DFT-HSE06 run on rhombohedral ordered Cd₀.₂₅Hg₀.₇₅Te [R3m] finished: calculated minimum vertical band gap = 0.185 eV
DD-r2SCANH run on rhombohedral Bi1 Na2 O6 Ta1 [R3], -1.6% (0001) biaxial strain finished: calculated minimum vertical band gap = 3.800 eV
HSEsol run on tetragonal P1 S2 [P4₂nm] finished: calculated minimum vertical band gap = 1.037 eV
HSE06+D3(BJ) run on monoclinic Bi1 Sb1 Se2 Te1 [P2₁/m], P = 2 GPa finished: calculated minimum vertical band gap = 0.635 eV [experiment: Bi1 Sb1 Se2 Te1 (tetradymite solid solution, R-3m) at ambient pressure: band gap = 0.3 eV (77 K, scanning tunneling spectroscopy)]
AM05 run on monoclinic Ga1 La1 Se2 [P2₁] finished: calculated minimum vertical band gap = 0.679 eV
HISS+SOC run on anosovite-type Ta₃N₅, +0.75% (010) biaxial strain finished: calculated minimum vertical band gap = 3.036 eV
HSE06@PBE run on trigonal ordered GaSe₀.₅S₀.₅ [P-3m1] finished: calculated minimum vertical band gap = 2.150 eV
DFT-HSE06 run on monoclinic Lu1 O7 Si2 Y1 [C2] finished: calculated minimum vertical band gap = 6.567 eV